With r²SCAN, we obtain for ZrHfFe2Mn2Si4 in C222 (under +3.6% shear between [010] and [001]) a magnetic moment per atom of 0.97 μB per atom.

Calculations on the Ag-Au-Zn compound AgAu6Zn4 in I-42m with r²SCAN yield a L* (CIELAB colour) of 92, an a* value of -1, a color parameter b* of 3 and a C*_ab of 3.

With r²SCAN, we obtain for Ca2Pd3AgGe4 in P-4m2 an elastic shear modulus of 24.6 GPa, an E of 67.8 GPa, a Poisson's ratio ν of 0.38, a mass per unit volume of 6.90 g/cm3, a bulk modulus −V(∂P/∂V) of 92.0 GPa and a universal anisotropy index (5G_V/G_R + K_V/K_R − 6) of 0.69.

With r²SCAN with HSE06 band edges, we obtain for a VPt2/InP (110) Schottky contact (remark: this method failed its lab check) a φ_Bn of 0.40 eV and a φ_Bp of 0.94 eV.

Calculations on the strontium cobalt germanide SrCo4Ge6 in I-42m with r²SCAN yield a Co quadrupolar coupling constant C_Q (absolute value) of 36.6 MHz and a highest ν_NQR(Co) of 7.05 MHz.

Calculations on the Ti-Pt-Au compound TiPtAu in P4/nmm with r²SCAN yield a volume-specific absorption cross-section σ_abs/V of a small sphere in H₂O (400–700 nm) of 7.8 μm²/μm³ and a volume-specific absorption cross-section σ_abs/V of a small sphere in H₂O (700–1350 nm) of 3.1 μm²/μm³.

Calculations on NaMgFeF6 in P321 with r²SCAN+U yield a n(Fe 3d) per atom summed over filled states of 5.5, a normalized first moment of the occupied Fe 3d projected density of states about the VBM of -4.99 eV, a n(F 2p) per atom summed over filled states of 5.8 and a normalized first moment of the occupied F 2p projected density of states about the VBM of -2.08 eV.

Calculations on Cd2TeSe in P-4m2 with PBEsol (remark: doubtful) yield a linear CTE α_avg (300 K) of 4.446 ×10⁻⁶ K⁻¹.

Calculations on the scandium niobium boride Sc2NbB6 in P6/mmm with r²SCAN yield an elastic shear modulus of 239 GPa, an E of 533 GPa, a Poisson's ratio ν of 0.11, a mass per unit volume of 4.75 g/cm3, a bulk modulus −V(∂P/∂V) of 229 GPa and a universal anisotropy index (5G_V/G_R + K_V/K_R − 6) of 0.12.

Calculations on NbRh2Cu in P4/mmm with r²SCAN yield an imaginary dielectric function ε_2 (interband only) at 0.5 eV of 14, an imaginary dielectric function ε_2 (interband only) at 0.75 eV of 20, an imaginary dielectric function ε_2 (interband only) at 1 eV of 25, an imaginary dielectric function ε_2 (interband only) at 1.25 eV of 32, an imaginary dielectric function ε_2 (interband only) at 1.5 eV of 41 and an imaginary dielectric function ε_2 (interband only) at 2 eV of 43.

With r²SCAN+rVV10, we obtain for the barium samarium sulfide BaSm2S4 in Pnma (at 300 kelvin) an upper cut-off frequency enclosing 50% of the integrated spectral thermal conductivity κ(ω) of 43 1/cm and an upper cut-off frequency enclosing 90% of the integrated spectral thermal conductivity κ(ω) of 101 1/cm.

With HSE06, we obtain for a N dopant on a Se site in monoclinic Ga2Se3 (at (0.16, 0.08, 0.38), Wyckoff 4a) (remark: further charges may be stable) an ε(0/1-) − E_v of 0.09 eV and an E_c − ε(0/1-) of 2.02 eV.

With r²SCAN + SOC, we obtain for CoMn2Te4 in C2/m an anisotropy constant K of 4.71 MJ/m³, a magnetocrystalline anisotropy energy of 1.6 meV per magnetic atom, a μ₀H_K of 18 T, a magnetic hardness parameter of 3.78, a theoretical (BH)_max of 83 kJ/m³ and a spin-only saturation magnetization μ₀M_s of 0.64 T.

Calculations on Co2PtSiGe in Amm2 (at 2 GPa) with PBEsol yield a cell volume per atom of 13.7 Å³ per atom.

Calculations on the Ti-Zn-Bi compound Ti6ZnBi2 in P-62m (at the lattice parameters of Zr6ZnBi2) with PBEsol+DMFT yield a largest persistent d-electron local moment in the paramagnet of 0.366 Bohr magnetons, a largest instantaneous d-shell magnetic moment of 1.774 Bohr magnetons and a quasiparticle mass renormalization of 1.425.

With PBEsol, we obtain for a neutral Pd-site vacancy (next to 8 Pd and 4 Te) in tantalum palladium telluride TaPd6Te in P4/mmm (32-atom simulation cell) an electronic DOS in a window of about ±0.4 eV centered on the Fermi energy of 0.542 states/eV per atom.

Calculations on a Ga dopant on a Zr site in cubic ZrC (1 in every 16 substituted) with r²SCAN yield an electronic DOS in a window of about ±0.4 eV centered on the Fermi energy of 0.218 states/eV per atom.

With r²SCAN, we obtain for orthorhombic IrSrO3 a mean atoms-in-molecules (AIM) basin volume for Sr of 15.0 Å³, a mean atoms-in-molecules (AIM) basin volume for Ir of 12.2 Å³ and a mean atoms-in-molecules (AIM) basin volume for O of 11.5 Å³.

With r²SCAN+rVV10, we obtain for the copper gold telluride CuAuTe in C2/m a centre-to-centre layer separation in the crystal of 7.71 Å and a nearest atom-pair distance across the interlayer gap of 3.82 Å.

With HSE06, we obtain for CaCo3P4O14 in P2_1/c an optical dielectric constant of 2.91, an index of refraction of 1.71, an optical anisotropy Δn of 0.025, an optical reflectivity at photon energies below E_g of 0.068 and an electronic polarisability of 23.0 Å³ per formula unit.

With r²SCAN+U, we obtain for ScGeMoO6 in P42nm a Ge quadrupolar coupling constant C_Q (absolute value) of 14.9 MHz, a highest ν_NQR(Ge) of 2.28 MHz, a zz component of the Mo electric-field-gradient tensor in its principal axis system of 9.01 ×10²¹ V/m², a Mo-site field-gradient asymmetry parameter of 0.70, a Mo quadrupolar coupling constant C_Q (absolute value) of 4.80 MHz and a highest ν_NQR(Mo) of 1.33 MHz.

Experiment gives YSi2 (P6/mmm) a volume of 17.53 Å³/atom (diffraction). Calculations on YSi2 in P6/mmm with r²SCAN yield a cell volume per atom of 19.1 Å³ per atom.

Calculations on CuAl2 on β-Ga2O3(001) with r²SCAN with HSE06 band edges (remark: this method failed its lab check) yield a φ_Bn of -0.02 eV and a φ_Bp of 4.21 eV.

Calculations on the La-Pt-In compound La4Pt2In in Pbam with r²SCAN yield a bare plasma frequency ω_pl of 2.37 eV, a v_F,rms of 3.08 ×10⁵ m/s, an interconnect figure of merit ρλ of 29.1 ×10⁻¹⁶ Ω m², an ω_p,min of 1.99 eV, a maximum plasma frequency of 2.92 eV and a best-axis ρλ of 20.0 ×10⁻¹⁶ Ω m².

With r²SCAN, we obtain for the (11-20) surface plane of Sr-Au-Al compound Sr2AuAl in R3m (6.7 Å thin film) a mean nearest-neighbor separation of 2.880 Å, a slab thickness between the outermost nuclei of 4.600 Å and a closest atom–atom distance of 2.511 Å.

Calculations on a neutral Al-site vacancy in scandium aluminum nitride Sc2AlN in P6_3/mmc (Al-rich regime) with r²SCAN yield a ΔE_f of 1.93 eV.

Calculations on ilmenite SnZnO3 (+1% strain applied along the [0001] axis) with r²SCAN yield a hole eff. mass (directional harmonic avg.) of 2.541 m_0, an energy relative to the unstrained structure of 0.576 meV per atom and a uniaxial tensile stress (negative in compression) of 1.770 GPa.

With r²SCAN+rVV10, we obtain for the manganese titanium telluride MnTi4Te8 in C2/m a ρλ product along the least favorable axis of 105 ×10⁻¹⁶ Ω m² and a transport spin polarization of -24 %.

With MACE-MPA-0 (machine-learned potential), we obtain for the lithium calcium cobalt hydride LiCaCoH6 in F-43m (biaxially strained by +1% in the (110) plane) an energy relative to the unstrained structure of 0.509 meV per atom and an average of the two in-plane principal stresses (tension taken as positive) of 0.921 GPa.

With r²SCAN+rVV10, we obtain for the sodium thallium osmium bromide Na2TlOsBr8 in P2/m an enthalpy of formation of -0.84 eV per atom.

With r²SCAN shifted to the HSE06 gap, we obtain for the lithium copper zirconium sulfide Li2Cu2ZrS4 in C2/m a long-wavelength refractive index of 2.80, an optical dielectric constant of 7.82, a refractive index at 589 nm of 3.18, a birefringence Δn at long wavelengths of 0.370, a birefringence at a wavelength of 589 nm of 0.772 and a direct-transition absorption onset at α = 1 × 10⁴ cm⁻¹ of 1.46 eV.

With AM05, we obtain for Cs2CrClBr5 in I4mm (-1.2% biaxial strain in the (001) plane) an electronic DOS in a window of about ±0.2 eV centered on the Fermi energy of 0.911 states/eV per atom, a spin polarisation of the electronic states near the Fermi level of 75.06 % and a largest local spin magnetic moment μ_spin of 2.454 Bohr magnetons.